First-principles data

crystal; symmetry; system; theory; remark; result; expt.
YTi₂O₅; Pmmn, No. 59; -; r2SCAN meta-GGA; -; "energy above the convex hull 74 meV per atom; cohesion energy 6.89 eV/atom; density ρ 4.32 g/cm3"; -
L12 triiron aluminide (111) surface; Pm-3m, No. 221; Fe₃Al termination above Fe₃Al; r2SCAN meta-GGA; -; surface energy per unit area 2.20 J m-2; -
TmCuSn; P63/mmc; holes; r²SCAN + SOC; The undoped crystal's own electrons and holes change the coefficient by 10 μV/K or more up to 10²¹ per cm³ at 300 K, up to 10²¹ at 600 K and up to 10²¹ at 900 K, and the second set's often at heavier doping and lower temperature too. Those values, of which some even have their sign reversed, hang on the overlap, and on giving electrons and holes the same relaxation time. r2SCAN can close a real gap. In the DFT code and without spin-orbit coupling, HSE06 gives these bands no gap; "Seebeck coefficient at 300 K and a carrier concentration of 1e+18 cm⁻³ -2 uV/K; Seebeck coefficient at 300 K and a carrier concentration of 1e+19 cm⁻³ -2 uV/K; Seebeck coefficient at 300 K and a carrier concentration of 1e+20 cm⁻³ -2 uV/K; Seebeck coefficient at 300 K and a carrier concentration of 1e+21 cm⁻³ -2 uV/K"; -
zinc-blende InP; F-43m; C on P's site next to C on P's site; HSE06 hybrid DFT; -; "metastable (2+/+) defect level above the top of the valence band 0.99 eV; metastable (2+/+) defect level below the bottom of the conduction band 0.36 eV"; -
MgBe₃Ge₄P₈; C2, No. 5; -; r2SCAN meta-GGA; -; electron effective mass m* 0.55 m_0; -
AgCu₂Al₄; R-3m, No. 166; at 2 GPa; r2SCAN meta-GGA; -; "a-axis length 2.770 Å; c-axis lattice parameter 45.87 Å; density ρ 5.606 g/cm3; average distance from each atom to its closest neighbor 2.630 Å; shortest Ag nearest-neighbour distance 2.727 Å; longest center-to-vertex distance in the Ag coordination polyhedron 2.770 Å"; -
α-aluminium arsenate; -; holes in the valence band; r²SCAN + SOC; The holes are so heavy that they may hop rather than move in bands, which the calculation assumes; "maximum PF/τ at 300 K 11 ×10¹⁰ W/(m K² s); maximum PF/τ at 600 K 13 ×10¹⁰ W/(m K² s); maximum PF/τ at 900 K 14 ×10¹⁰ W/(m K² s)"; -
Ti₅Sn₂Sb; Pbam, No. 55; -; r2SCAN meta-GGA; -; formation energy from the elements -0.37 eV/atom; -
K₂Sn₂Se₅; C2/c, No. 15; -; r²SCAN+rVV10; -; "K 3p orbital occupancy per atom 6.0; K 3p-band center vs. VBM (occupied states) -13.20 eV; Sn 5s orbital occupancy per atom 1.3; Sn 5s-band center vs. VBM (occupied states) -7.48 eV; Sn 5p orbital occupancy per atom 2.1; Se 4p orbital occupancy per atom 4.7"; -
C₉H₁₃Cl₃N₂O; P-1, No. 2; -; r²SCAN+rVV10 shifted to the HSE06 gap; -; "direct absorption edge (α = 1 μm⁻¹) 4.22 eV; calculated E_onset − Eg 0.03 eV; direct absorption edge (α = 10 μm⁻¹) 4.22 eV; coefficient of direct absorption for 589 nm light 0.00 per μm; ideal solar cell efficiency for a 0.5 μm thick absorber with direct absorption only 0.0 %"; -
1T-HfSe2; P-3m1; +2% uniaxial strain along [0001], other dimensions held; HSE06+D3(BJ); -; calculated direct band gap 2.246 eV; unstrained HfSe2 (1T, P-3m1): smallest direct gap 2.02 eV (reflectivity)
Y₂CuAl; Fm-3m, No. 225; -; HISS; -; wavenumber of the lowest-lying optical phonon at the Brillouin zone centre (negative if imaginary) 74.25 cm^-1; -
Fe3Al2Si3O12; Ia-3d; -; r²SCAN+rVV10; -; formation energy from the elements -2.61 eV/atom; formation enthalpy -5264.7 kJ/mol (almandine, 298 K)
La₄CuGe₃; Pmm2, No. 25; -; r2SCAN meta-GGA; -; formation energy from the elements -0.74 eV/atom; -
YCo₄Ge₆; I-42m, No. 121; -; r2SCAN meta-GGA; -; "avg. Bader vol. (Y) 14.4 Å³; avg. Bader vol. (Co) 12.4 Å³; avg. Bader vol. (Ge) 16.9 Å³"; -
Ba₂YSbO₆; R-3, No. 148; -; r2SCAN meta-GGA; without LO-TO splitting; maximum zone-center phonon frequency (no LO-TO splitting) 767 cm^-1; -
F-43m GaSb(100) on Cmcm BaZnOS(010); -; -; r²SCAN+rVV10 with HSE06 band edges; -; "valence band step from BaZnOS to GaSb 2.87 eV; conduction band step from BaZnOS to GaSb 0.10 eV"; -
Cu₄ZrS₄ (001) surface; I-42m, No. 121; 5.3 Å film; MS0; -; surface ionization potential (IP) 5.27 eV; -
BaSrMnO4; I4mm; -; r²SCAN+U; -; "electron density-of-states effective mass 1.5 m_0; effective density of states for electrons at T = 300 K 4.6e+19 cm⁻³; energy distance to the next-lowest conduction band with the same spin orientation 1.21 eV; hole effective mass 1.7 m_0; density of states effective mass of holes 4.7 m_0; effective valence band density of states (300 K) 2.6e+20 cm⁻³"; -
BaAg₂SnSe₂S₂; C2, No. 5; conduction-band electrons; r²SCAN + SOC; The undoped crystal's own electrons and holes change the coefficient by 10 μV/K or more up to 10¹⁸ per cm³ at 900 K, and the second set's often at heavier doping and lower temperature too. Those values hang on the gap, and on giving electrons and holes the same relaxation time. r2SCAN usually makes a gap too narrow. HSE06 gives these bands a gap of 1.14 eV; "maximum PF/τ at 300 K 4.0 ×10¹⁰ W/(m K² s); maximum PF/τ at 600 K 9.1 ×10¹⁰ W/(m K² s); maximum PF/τ at 900 K 12 ×10¹⁰ W/(m K² s)"; -
AcWN3; R3c; -; r2SCAN meta-GGA; -; "electric field gradient Vzz at Ac 2.27 ×10²¹ V/m²; EFG asymmetry parameter η at the Ac site 0.00; electric field gradient Vzz at W 15.2 ×10²¹ V/m²; EFG asymmetry parameter η at the W site 0.00; electric field gradient Vzz at N -1.13 ×10²¹ V/m²; EFG asymmetry parameter η at the N site 0.55"; -
Ra2SeF2; I4/mmm; -; HSE06 hybrid DFT; -; calculated energy gap 3.62 eV; -
K₂MgSnSe₄; I-42m, No. 121; -; HSE06 hybrid DFT; -; calculated energy gap 2.94 eV; -
La3Ni2Cu2Si4; Immm; -; r2SCAN meta-GGA; -; "La 5d orbital occupancy per atom 2.3; normalized first moment of the occupied La 5d projected density of states about EF -2.44 eV; La 4f orbital occupancy per atom 0.2; normalized first moment of the occupied La 4f projected density of states about EF -1.92 eV; Ni 3d orbital occupancy per atom 8.9; normalized first moment of the occupied Ni 3d projected density of states about EF -2.07 eV"; -